Computed values

TlCaLaBr6 (space group P-31c)
functional: r²SCAN+rVV10
heat of formation: -1.95 eV per atom

K2 O4 U1 (space group No. 139)
functional: r²SCAN
energy above the ground-state hull: 0.0 meV per atom
E_coh: 5.50 eV per atom
density ρ: 5.08 g/cm^3
E_form (SOC): -2.885 eV per atom
expt.: formation enthalpy = -1920 kJ/mol, or -2.843 eV/atom (298.15 K, solution calorimetry)

(11-20) Cu1 In1 O3 surface (space group No. 160), 10.2 Å slab
functional: r²SCAN+D4
remark: doubtful: the cells may differ in a second way, such as a distortion that only some of them made, so their differences needn't come from the stated change
surface formation energy: 0.95 J m⁻²

Mo1 P3 Si1 Ta3 (space group No. 38)
functional: HSE06
remark: doubtful: it includes the strain energy of another functional's geometry
heat of formation: -0.82 eV per atom